Calculated properties

compound	symmetry	case	experiment	functional	calculated band gap [eV]
Hf$_5$TiN$_6$	#12	-	-	DFT-HSE06	0.00
velikite (Cu$_2$HgSnS$_4$)	-	at a pressure of 6 GPa	Cu2HgSnS4 (I-42m) at ambient pressure: band gap 0.83 eV (powder, UV/Vis/NIR diffuse reflectance)	GW (G₀W₀@HSE06)	0.55
CsCeCuS3	Cmcm	-	-	DFT-HSE06	1.81
RuCuZnGa	#47	-	-	DFT-r2SCAN	0.00
Ba$_2$MgSeO$_6$	#225	-	-	DFT-HSE06	2.83
Cs$_2$LiBr$_3$	#63	-	-	DFT-HSE06	5.68
HgCd(SH)SCl	#11	-	-	HSE06+D3	2.23
TiMoN	#74	-	-	GAM	0.00